Computed values

1. ordered Sn₀.₂₅Ge₀.₅Si₀.₂₅ in P4̄m2: r²SCAN, harmonic, at constant volume CV(298 K) from r2SCAN harmonic phonons 22.7 J/(mol K)
2. WMo₃Te₂Se₆ in P6̄m2: r²SCAN+rVV10 phonon entropy at 50 K 32 J/(mol K), phonon entropy at 100 K 114 J/(mol K), phonon entropy at 200 K 264 J/(mol K), phonon entropy at 298 K 371 J/(mol K), phonon entropy at 600 K 571 J/(mol K), phonon entropy at 1000 K 722 J/(mol K)
3. V3FeAl2C2 in P3m1, -2% biaxial strain in the (0001) plane: PBEsol+DMFT Sommerfeld coefficient 44.400 mJ/(mol K²)
4. Sc₂FeAlC in P4/mmm, under an applied pressure of 9 GPa: PBEsol+DMFT Sommerfeld coefficient 8.340 mJ/(mol K²)
5. RbTcI6 in C2/m: r²SCAN+rVV10 E above hull 92 meV per atom, cohesive energy of the solid 2.52 eV/atom, DOS at EF 0.36 per eV per atom, unenhanced Sommerfeld coefficient γ 6.80 mJ/(mol K²), calculated density 4.71 g cm⁻³, spin-orbit-corrected formation energy per atom -0.501 eV/atom
6. WAl₂As₄ in P2₁: PET-MAD, harmonic, at constant volume, on a structure that the potential relaxed and DFT didn't harmonic phonon heat capacity at 298 K calculated with a machine-learned potential 158.2 J/(mol K)
7. Ti₃VN₄ in Cmmm: r2SCAN E above hull 10 meV per atom, cohesive energy of the solid 6.52 eV/atom, DOS at EF 0.32 per eV per atom, unenhanced Sommerfeld coefficient γ 6.08 mJ/(mol K²), calculated density 5.54 g cm⁻³
8. TiVCrC in P4/nmm, double counting: fixed, bands: r2scan, kelvin: 600: r²SCAN+DMFT at 600 K with a fixed double counting spectral weight on magnetic ions normalised to the total at the poorer edge of the DMFT energy gap, assigned 0 if there is no gap or a broad band sets it 0.00 %, electronic heat capacity coefficient by DMFT 14.0 mJ/(mol K²)
9. iron monogermanide (FeGe) in Pm3̄m: PBEsol+DMFT Sommerfeld coefficient 1.152 mJ/(mol K²); vs measured: FeGe (P213): Sommerfeld coefficient = 10.6 mJ/(mol K²) (at low temperatures, from the heat capacity, on single crystals)
10. CsTlPb₂Sb₂ in P3̄m1: r²SCAN+rVV10 E above hull 11 meV per atom, cohesive energy of the solid 2.73 eV/atom, DOS at EF 0.36 per eV per atom, unenhanced Sommerfeld coefficient γ 5.10 mJ/(mol K²), calculated density 7.64 g cm⁻³, spin-orbit-corrected formation energy per atom -0.228 eV/atom
11. colquiriite-type LiCaGaF₆: r2SCAN phonon entropy at 50 K 11.7 J/(mol K), phonon entropy at 100 K 47.7 J/(mol K), phonon entropy at 200 K 129.6 J/(mol K), phonon entropy at 298 K 198.0 J/(mol K), phonon entropy at 600 K 340.2 J/(mol K), phonon entropy at 1000 K 450.9 J/(mol K)
12. InSnF₆ in Fm3̄m: r2SCAN E above hull 123 meV per atom, cohesive energy of the solid 3.95 eV/atom, DOS at EF 0.17 per eV per atom, unenhanced Sommerfeld coefficient γ 3.12 mJ/(mol K²), calculated density 3.90 g cm⁻³, spin-orbit-corrected formation energy per atom -2.578 eV/atom